Computed values

## KLi4NbO5 [P-1], N_O, Wyckoff site 2i, x = 0.42, y = 0.71, z = 0.87
r2SCAN with HSE06 band edges results
remark: further charges may be stable
zero phonon line (electron capture at charge 0): 3.64 eV
relaxation energy (electron capture at charge 0): 1.25 eV
mean phonon energy (electron capture at charge 0): 70 meV
lower bound on the Huang Rhys factor (electron capture at charge 0): 18.0
classical barrier to nonradiative capture (electron capture at charge 0): 1.14 eV
emission peak if radiative (electron capture at charge 0): 2.39 eV

## BaRuZnGa2 [P4/mmm]
r2SCAN results
plasma frequency: 3.31 eV
rms Fermi velocity: 6.06 ×10⁵ m/s
resistivity times mean free path: 29.2 ×10⁻¹⁶ Ω m²
lowest plasma frequency: 3.17 eV
highest plasma frequency: 3.37 eV
resistivity times mean free path along best axis: 28.0 ×10⁻¹⁶ Ω m²

## Ti2Rh2Zn [Immm]
r2SCAN results
mean Bader basin volume (Ti): 10.5 Å³
mean Bader basin volume (Rh): 21.0 Å³
mean Bader basin volume (Zn): 14.1 Å³

## TiPN3 [C2/c]
r2SCAN shifted to the HSE06 gap results
refractive index at 589 nm (at 9° from a): 3.11
refractive index at 589 nm (along b): 3.22
refractive index at 589 nm (nearly perpendicular to the ab plane): 3.51

## TiMoB [Cmcm]
r2SCAN results
absorption of a small sphere in water (400 to 700 nm): 11 μm²/μm³
absorption of a small sphere in water (700 to 1350 nm): 4.1 μm²/μm³

## Mg2PbF6 [P-31m]
HSE06 results
theoretical widest gap near the Fermi level: 6.748 eV
theoretical gap between filled and empty levels: 6.748 eV

## Tl2CdSnS4 [I-42m], (110) surface
r2SCAN+rVV10 results
surface energy: 0.3 J/m²

## Ti6PtGa [Pm-3]
r2SCAN results
volume: 16 Å³ per atom

## InGe2SbSe5 [P3m1]
rVV10 results
lowest optical phonon at the zone centre (negative if imaginary): 29.56 cm⁻¹

## hafnium dioxide [Pca21], H_i-V_Hf associate
r2SCAN results
remark: the host may rearrange around v_Hf–H_i(+2); a lower state of v_Hf–H_i(+2) may be missing; the host may rearrange around v_Hf–H_i(+1)
transition level above valence band (+2/+1): -0.05 eV

## Sr2Ga3Al [Fmmm]
r2SCAN results
electrons per atom (filled shells, Ga 4s): 1.1
band centre from the Fermi level (filled shells, Ga 4s): -6.45 eV
electrons per atom (filled shells, Ga 4p): 2.6
band centre from the Fermi level (filled shells, Ga 4p): -2.01 eV
electrons per atom (filled shells, Al 3p): 2.5
band centre from the Fermi level (filled shells, Al 3p): -2.04 eV

## Ni4Pt3 [R3]
r2SCAN+SOC results
orbital moments (spins along a, Pt): 0.089 μB

## Sc4ZrRu [P4/mmm]
r2SCAN results
reflectance (450 nm): 48 %
reflectance (550 nm): 45 %
reflectance (633 nm): 50 %
reflectance (650 nm): 52 %

## cubic GaAs(110)/zircon-type HfSiO4(101) interface
r2SCAN+rVV10 with HSE06 band edges results
valence offset (film less substrate): 2.56 eV
conduction offset (film less substrate): -3.42 eV

## δ-molybdenum mononitride [P63mc]
r2SCAN results
theoretical band gap: 0.0 eV
expt.: band gap = 0 eV (a metal, no gap)

## LaGaAl [C2/m]
r2SCAN results
reflectance (450 nm): 56 %
reflectance (550 nm): 57 %
reflectance (633 nm): 56 %
reflectance (650 nm): 56 %

## amorphous InGaZnO4, Nb on In's site, mean over sites
HSE06 results
remark: this method failed its lab check; a learned potential made the glass; only 1 of 6 sites gave a value
transition level above valence band (+2/+1): 2.90 eV
transition level below conduction band (+2/+1): -0.13 eV

## Na2Pu2O7 [C2/m]
r2SCAN shifted to the HSE06 gap results
refractive index at 589 nm (along c): 2.32
refractive index at 589 nm (perpendicular to the bc plane): 2.19
refractive index at 589 nm (along b): 2.96

## AcOsSi2 [P21/m]
r2SCAN results
interband ε2 (0.5 eV): 27
interband ε2 (0.75 eV): 24
interband ε2 (1 eV): 19
interband ε2 (1.25 eV): 16
interband ε2 (1.5 eV): 17
interband ε2 (2 eV): 15

## PtLiAgSb [F-43m]
SevenNet-0 (machine-learned potential) results
lowest optical phonon at the zone centre (negative if imaginary): 93.77 cm⁻¹

## BaSr2GaO4F [I4/mcm], V_Sr
HSE06 results
transition level above valence band (-1/-2): 1.11 eV
transition level below conduction band (-1/-2): 4.62 eV

## SrSn2As2 [R-3m]
r2SCAN+rVV10 results
energy of formation: -0.7 eV per atom

## CdGa2GeN4 [I-42m]
vdW-DF2 results
remark: doubtful
hole mass (harmonic mean over directions): 0.209 m_e

## Ba2CuSi [R3m]
PET-OMAD-S (machine-learned potential) results
lowest optical phonon at the zone centre (negative if imaginary): 55.08 cm⁻¹

## AgYF4 [P4/mmm]
HSE06 results
volume: 14 Å³ per atom

## SnSbP [Cm]
r2SCAN+rVV10 results
plasma frequency: 3.24 eV
rms Fermi velocity: 7.48 ×10⁵ m/s
resistivity times mean free path: 37.2 ×10⁻¹⁶ Ω m²
lowest plasma frequency: 2.30 eV
highest plasma frequency: 3.90 eV
resistivity times mean free path along best axis: 26.1 ×10⁻¹⁶ Ω m²

## perovskite LaLuO3(100) on a cubic VN(100) substrate
r2SCAN+rVV10 results
remark: an idealized interface; this method failed its lab check
inverse interface capacitance with frozen ions: 0.6 m²/F
added equivalent oxide thickness with frozen ions: 0.2 Å

## BaAgInF6 [P312]
r2SCAN results
theoretical band gap: 2.9 eV

## CdZnTe2 [I-42d], Te vacancy
DD-RSH-CAM results
transition level above valence band (+2/0): 0.96 eV
transition level below conduction band (+2/0): 1.35 eV
transition level above valence band (0/-2): 1.95 eV
transition level below conduction band (0/-2): 0.36 eV

## LaCuSe2 [P21/c], temp. 300 K
r2SCAN results
lattice thermal conductivity (a): 1.2 W/(m K)
lattice thermal conductivity (b): 1.4 W/(m K)
lattice thermal conductivity (c): 1.2 W/(m K)

## CePdSn [Pnma]
r2SCAN results
absorption of a small sphere in water (400 to 700 nm): 18 μm²/μm³
absorption of a small sphere in water (700 to 1350 nm): 6.1 μm²/μm³

## SrZn2O3 [Immm]
r2SCAN results
electron Frohlich coupling: 1.68
electron polaron binding: 97 meV
electron polaron mass: 0.42 m_e
hole Frohlich coupling: 3.92
hole polaron binding: 232 meV
mean longitudinal polar phonon: 56 meV